Simulation summary

formula  space group  system  theory  remark  cell volume per atom [A^3/atom]  experiment
Mg4Ag3Al  P4/mmm  -  r2SCAN meta-GGA  -  18.3  -
Hf-Zr-Ir-Ni compound HfZrIr₃Ni₃  Pmm2  1 + 1 superlattice  DFT (PBEsol)  -  14.0  -
Au2Zn5  C2/c  -  r2SCAN meta-GGA  -  16.2  -
O₇P₂V  Fdd2  -  r2SCAN+U  -  12.8  O7P2V (P21): volume = 12.38 Å³/atom (diffraction)
CsFeSe₂ (cesium iron selenide)  Immm  -  r2SCAN meta-GGA  -  33.0  -
Cu-Bi compound CuBi  Pmma  -  r2SCAN+D4+SOC  -  22.0  -
Mn-Fe-Al compound MnFe₂Al₃  P4/mmm  no spin  r2SCAN meta-GGA  -  11.7  -
BaBeUN₃ (barium beryllium uranium nitride)  P2₁/m  -  r2SCAN meta-GGA  -  15.7  -
ScIn2AlN4  Amm2  at 10 GPa  DFT (PBEsol)  -  13.0  -
antifluorite dilithium polonide  -  -  r2SCAN+rVV10  -  24.8  -
W-Rh-Al compound WRh₂Al₃  P4/mmm  -  HSE06 hybrid DFT  -  13.8  -
palladium(II,IV) fluoride  P321  -  PET-MAD-S 1.6 (machine-learned potential)  doubtful: it relaxed to a cell whose proportions differ from the given one's by over 8%  14.4  volume = 13.03 Å³/atom (diffraction)
MgTiAgIn  P4mm  -  SG4  -  18.6  -
indium(II) telluride  P6₃/mmc  -  r2SCAN+rVV10  -  35.9  InTe (Fm-3m): volume = 29.22 Å³/atom (diffraction)
ScAl₃N₄ (scandium aluminum nitride)  P3m1  -  r2SCAN meta-GGA  -  10.9  -
Mg-Ag-Zn compound Mg₃Ag₄Zn₂  C2/m  -  r2SCAN meta-GGA  -  17.0  -
Cu₂HgSeSiTe₃  Cm  -  HSE06 hybrid DFT  -  26.8  -
La-Ni-Zn compound LaNiZn₄  P6̄m2  -  r2SCAN meta-GGA  -  16.9  -
YBeSi (yttrium beryllium silicide)  P6̄m2  -  r2SCAN meta-GGA  -  17.6  -
yttrium titanium oxysulfide  I4/mmm  -  r2SCAN meta-GGA  -  14.8  -
barium diamide  I4₁/amd  -  r2SCAN meta-GGA  -  14.5  -
BaYMn₂O₅ (barium yttrium manganese oxide)  P4/nmm  -  r2SCAN+U  -  13.1  volume = 13.08 Å³/atom (diffraction)
Pt-Au compound PtAu  R3̄m  -  r2SCAN meta-GGA  -  16.3  -
Hf-Ti-Pt compound HfTi₂Pt  Ama2  -  r2SCAN meta-GGA  -  17.1  -
1T-zirconium(IV) selenide  -  -  BLYP  it relaxed far from the starting structure  49.5  -
Tl2UOF5  I4mm  -  r2SCAN+rVV10  -  18.6  -
C₁₁H₁₁N₃O₇  P1̄  -  r2SCAN+rVV10  -  9.4  -
Mg4Zn3O7  R-3m  -  DFT (PBEsol)  -  9.5  -
vanadium dibromide  P3̄m1  -  MACE-MPA-0+D3(BJ) (machine-learned potential)  -  25.1  -
Ag2CdSe4  I41/a  at 8 GPa  HSE06 hybrid DFT  -  20.6  -
LaY2Cd  P4/mmm  -  rev-vdW-DF2  -  30.3  -
As₄Ga₃In₃Sb₂  P3m1  -  r2SCAN meta-GGA  -  27.8  -